Computed values

Ag₃Cu₃Sn₂ (P6̄m2, No. 187) / MACE-MPA-0 (machine-learned potential) / modulus of rigidity (Hill average) 22.39 GPa / Hill-averaged Young's modulus 61.27 GPa / C11 97.07 GPa / C12 62.08 GPa / C13 65.14 GPa / C33 127.0 GPa
Tl₂Ba₃Fe₃O₁₂ (P1, No. 1) / r2SCAN+U / density 7.12 g/cc / energy relative to the most stable decomposition products 76 meV per atom
ZrCuSi (Pnma) / r2SCAN meta-GGA / cell volume per atom 15 A^3/atom
MgAl2S4 (Pnma) / r2SCAN meta-GGA / density 2.55 g/cc / energy relative to the most stable decomposition products -31 meV per atom / cohesive energy per atom 4.36 eV atom⁻¹
delafossite CuScO₂ (R3̄m, No. 166) / DFT (PBEsol) / modulus of rigidity (Hill average) 46.25 GPa / Hill-averaged Young's modulus 125.7 GPa / C11 217.6 GPa / C12 72.20 GPa / C13 108.7 GPa
10 µm thick 2H-C layer doped at 1 × 10¹⁶ cm⁻³ / VASP (mBJ) (remark: an upper limit) / tunneling current density at breakdown (log10) -20 A/cm²
BaPdAs₂ (Cmcm, No. 63) / r2SCAN meta-GGA / width of the photon-energy interval showing hyperbolic behaviour 0.00 eV / chroma C* 14 / CIELAB lightness 72 / CIE a* 7 / CIELAB yellow-blue coordinate b* 12 / smallest eigenvalue of the plasma frequency tensor 2.03 eV
zinc-blende CdTe (F4̄3m, No. 216), at 2 GPa / DFT (PBE) / cell volume per atom 35 A^3/atom [experiment: CdTe (F-43m) at ambient pressure: volume = 34.01 Å³/atom (diffraction)]
AlPS₄ (Cmcm, No. 63) / optB86b-vdW / theoretical band gap 1.5 eV
Ga₃AlO₆ (Cm, No. 8), -1% uniaxial strain along [010] / HSE06@PBE / theoretical lowest direct bandgap 4.572 eV [experiment: Al0.5Ga1.5O3 (alloy, monoclinic beta, C2/m): band gap = 5.15 eV (film, XPS energy loss onset)]
α-GeTe, +1.6% biaxial strain in the (0001) plane / DFT (PBEsol) (remark: doubtful) / conduction-band effective mass 0.11 m_e
NiAs-type PtSb / DFT (PBEsol) / room-temperature resistivity 17 μΩ-cm